First-principles data

Crystal	Symmetry	measured	Theory	ΔH$_f$ [eV atom⁻¹]
OsTaV	I4mm	-	r2SCAN	-0.4
IrRe$_3$Si$_4$	R3	-	r2SCAN	-0.4
Pd3AsSe5	P31m	-	r2SCAN	-0.3
Rh4AgIn24Sn4	P4/m	-	r2SCAN	-0.2
ditellurium chloride	C2/m	-	r2SCAN+D4	-0.3
rubidium aluminate	I$\bar{4}$2d	-	r2SCAN	-2.8
HPd$_3$Tl	Pm$\bar{3}$m	-	r2SCAN	-0.3
Al$_2$N$_3$Sc	P3m1	-	PBEsol	-1.5
CuS$_6$Ta$_3$	C2/m	-	r2SCAN	-1.1
Li2TcF6	P-31m	-	r2SCAN	-2.8
Na2O	Fm-3m	formation enthalpy = -418 kJ/mol (298 K, NIST-JANAF thermochemical tables)	HSE06+D3	-1.4
F$_7$InRbTl$_3$	P1	-	HSE06	-2.3